{"compound": "tetragonal Ti-Pd compound Ti4Pd", "space_group": "I4/mmm", "method": "PET-MAD-S 1.6 (machine-learned potential)", "frequency of the lowest Γ-point optical mode (negative values denote imaginary frequencies) [cm^-1]": 130.2}
{"compound": "Bi3InSe3Te3", "space_group": "R3m", "method": "rVV10", "remark": "doubtful: the gap is so narrow that the bands may be inverted", "conduction-band effective mass [mₑ]": 0.15}
{"compound": "BaTiO3", "space_group": "P21/m", "experimental value": "BaTiO3 (P4mm): highest zone-centre phonon = 515 cm⁻¹ (single crystal, Raman)", "method": "GGA-PBEsol", "remark": "without LO-TO splitting", "maximum zone-center phonon frequency (no LO-TO splitting) [cm^-1]": 812}
{"compound": "hexagonal Mn3AsO8", "space_group": "P63mc", "method": "r2SCAN+U", "magnetic moment on the manganese atom [Bohr magnetons]": 2.96}
{"compound": "monoclinic NdSb3Te6", "space_group": "P21/m", "method": "r2SCAN+rVV10", "ρ [g cm⁻³]": 6.21, "formation energy with respect to competing phases [meV per atom]": 28}
{"compound": "orthorhombic uranium vanadium phosphide (UVP)", "space_group": "Pnma", "method": "r²SCAN", "U-6d N(E_F) per eV per U atom": 0.25, "U-5f N(E_F) per eV per U atom": 1.37, "V-3d N(E_F) per eV per V atom": 0.80, "P-3p N(E_F) per eV per P atom": 0.052}
{"compound": "beta-InSe", "space_group": "P63/mmc", "experimental value": "a = 4, c = 16.62 Å (β, exfoliated flakes, X-ray diffraction), density = 5.55 g/cm³ (hexagonal)", "method": "r2SCAN+D3(BJ)", "lattice constant a [Å]": 4.021, "lattice parameter c [Å]": 16.96, "ρ [g cm⁻³]": 5.421, "avg. NN distance r_NN [Å]": 2.643, "shortest center-to-vertex distance in the Se coordination polyhedron [Å]": 2.643, "maximum distance from Se to its first-shell neighbors [Å]": 2.643}
{"compound": "tetragonal Ta5Si3(110) on a chalcopyrite CuInTe2(110) substrate", "method": "r2SCAN+rVV10", "shortest nearest-neighbor distance across the interface [Å]": 2.28, "interface dipole [eV]": -0.794}